* CrNbZn4 in F-43m: DFT (r2SCAN) net moment 0.17 μB/atom
* tetragonal ZrTi₂Al₄ in I4/mmm: DFT (r2SCAN) shear modulus 80.5 GPa, Young's modulus 197 GPa, Poisson ratio 0.22, density 4.07 g/cm³, hydrostatic bulk modulus 117 GPa, universal anisotropy index 0.37
* Ca2RuZnO6 in I4/m: DFT (r2SCAN) lowest optical phonon at the zone centre (negative if imaginary) -117.1 cm⁻¹
* monoclinic Sc₅Se₈ in C2/m: phonons alone in r²SCAN, at 300 K mean free path of electrons at 300 K in r2SCAN 6.7 nm
* rhombohedral Ba₂NiTeO₆ in R-3m: r²SCAN+U Neel temperature 5.4 K, mean field temperature 29 K, Curie Weiss temperature -75 K; vs measured: Néel temperature = 8.6 K (roughly, by magnetometry, on a polycrystal), Curie-Weiss temperature = -128 K (along c, from the magnetic susceptibility, on a single crystal)
* cubic Zr₂MnS₄ in Fd-3m, ↑↓↑↓ spin stacking of (001) planes: DFT (PBEsol) density 4.321 g/cm³, mean distance to the nearest neighbour 2.372 Å
* trigonal Nb₃SBr₇ in P3m1, at a temperature of 600 K: r²SCAN+rVV10 median free path (heat carriers) 27 nm, median speed (heat carriers) 2.2 km/s, median lifetime (heat carriers) 11 ps
* trigonal BaMg₂P₂(10-11)/cubic SrZrO₃(110) heterojunction, coincidence cell 2: r²SCAN+rVV10 with HSE06 band edges valence offset (film less substrate) 2.72 eV, conduction offset (film less substrate) -0.377 eV
* triclinic Ag₉GaS₆ in P1, electrons: r²SCAN + SOC (remark: The undoped crystal's own electrons and holes change the coefficient by 10 μV/K or more up to 10¹⁸ per cm³ at 600 K and up to 10¹⁹ at 900 K, and the second set's often at heavier doping and lower temperature too. Those values hang on the gap, and on giving electrons and holes the same relaxation time. r2SCAN usually makes a gap too narrow. HSE06 gives these bands a gap of 0.89 eV) Seebeck coefficient at 300 K (doping 1e+18 per cm³) -226 μV/K, Seebeck coefficient at 300 K (doping 1e+19 per cm³) -82 μV/K, Seebeck coefficient at 300 K (doping 1e+20 per cm³) -26 μV/K
* germanium (Ge), Feᵢ, optimal growth conditions for forming the defect: r²SCAN with HSE06 band edges (remark: further charges may be stable) formation energy with Fermi level at valence band top (charge +3) 3.25 eV, formation energy with Fermi level at valence band top (charge +2) 2.58 eV, formation energy with Fermi level at valence band top (charge +1) 2.27 eV, formation energy with Fermi level at valence band top (charge 0) 2.72 eV, formation energy with Fermi level at valence band top (charge -1) 4.04 eV
* (100) tetragonal AgCuPSe₄ surface in I-4, outermost layer Se, subsurface Se and AgCuP: r²SCAN+rVV10 work function 5.28 eV
* monoclinic BaBiAlO₄ in P2₁/m: DFT (r2SCAN) rms displacement along one axis at 0 K (Ba) 0.040 Å, rms displacement along one axis at 0 K (Bi) 0.035 Å, rms displacement along one axis at 0 K (Al) 0.047 Å, rms displacement along one axis at 0 K (O) 0.065 Å
* Y4Ga5Si2 in P2/m: DFT (r2SCAN) mean Bader charge (Y) 1.59 e, mean Bader charge (Ga) -0.83 e, mean Bader charge (Si) -1.13 e
* monoclinic AgCuF₃ in C2/c: r²SCAN+U energy above hull 1 meV/atom, density 6.12 g/cm³
* LaBi3Mn8O20 in Pm: r²SCAN+U shifted to the HSE06 gap refractive index at 589 nm (at 3° from a) 2.51, refractive index at 589 nm (nearly perpendicular to the ab plane) 2.66, refractive index at 589 nm (along b) 2.69
* rhombohedral Ba₂ZnMoO₆ in R-3m: DFT (r2SCAN) electron self-trapping energy 0.49 eV, depth of the self-trapped electron's level 1.27 eV